Computed values

Crystal  Space group  Case  Method  Remark  Theoretical E_gap [eV]  measured
Sr3Al2O5Te  P213  -  HSE06  -  3.37  -
Ta2Ni  Fddd  -  PBE  -  0.00  Ta2Ni (C16, I4/mcm): band gap 0 eV (a metal, no gap)
LuLaNa2S4  C2/m  -  LDA  -  2.24  -
BaSrTiO4  I4mm  -  DD-r²SCANH with spin-orbit coupling  -  4.13  -
K2O (potassium monoxide)  P63/mmc  -  HSE06+D3  -  4.30  -
CaSbTe2  P4/mmm  -  r²SCAN+rVV10  -  0.00  -
Mn3O5  C2/c  -  r²SCAN+U  -  0.00  -
Li4TiO4 (lithium orthotitanate)  Cmcm  -  HSE06  -  6.56  -
stibiotantalite (TaSbO4)  -  -  HSE06  -  4.16  band gap 3.7 eV (powder, diffuse reflectance)
B3 beryllium telluride  -  -2% axial strain in the [111] direction  PW91  -  1.87  unstrained BeTe (zinc blende, F-43m): band gap 2.8 eV (300 K, indirect, optical reflection)
AlScIn2O6  P4/mmm  -  PBEsol  -  0.00  -
HfMgCu2Se4  Pm  -  r2SCAN  -  0.62  -
Co3Cs2Se4  Ibam  -  r²SCAN+rVV10  -  0.69  -
CdNa2Te2  P-4m2  -  HSEsol  -  2.10  -
K2PtSi2  P-3m1  (11-20) surface, 5.7 Å film  HSE06  doubtful: the cells may differ in a second way, such as a distortion that only some of them made, so their differences needn't come from the stated change  0.77  -
Sc2InN3  P-3m1  -  HSE06  -  2.15  -
CuCrF6  P-1  -  HSE06  -  3.10  -
VLa2O5  I4mm  -  r2SCAN  -  0.90  -
PtTiS2Se2  C2/m  -  rVV10  -  0.00  -
BaTe2O5  P2/c  -  G0W0 with spin-orbit coupling  -  4.79  -
BN (boron nitride)  F-43m  +2.4% axial strain in the [001] direction  HSE06@PBE  -  5.60  unstrained BN (zincblende, F-43m): band gap 6.4 eV (300 K)
ZnCl2 (zinc(II) chloride)  R-3m  -  PBE+D3(BJ)  -  4.21  -
LaTeI  Pmmn  -  r2SCAN  -  2.31  -
CsBrO4 (caesium perbromate)  I41/amd  -  r2SCAN  -  4.23  -
ordered Si0.5Ge0.25Sn0.25  P-4m2  -1.5% isotropic strain within the (001) plane  B3PW91  -  1.24  -
beta-potassium bismuth disulfide  -  -  HSE06@PBE  -  2.14  optical gap 1.55 eV (at room temperature, by diffuse reflectance, on a powder)
low cristobalite (silicon(IV) oxide)  -  -  HSE06  -  7.51  SiO2 (quartz, P3121): band gap 9.0 eV (approximate)
indium(II) telluride-II  -  -3% isotropic strain within the (111) plane  r2SCAN  -  0.00  unstrained InTe (tetragonal TlSe-type, I4/mcm): band gap 0.4 eV (77 K, scanning tunnelling spectroscopy)
rocksalt sodium fluoride  -  -  HSE06@PBE  -  8.25  band gap 11.5 eV
PrNaCs2I6  Fm-3m  -  HSE06  4f levels left out  4.03  -
CuKO  I4/mmm  -  r2SCAN  -  1.60  -
Mg5Ir2O5(BO3)2  C2/m  -  r2SCAN  -  0.78  -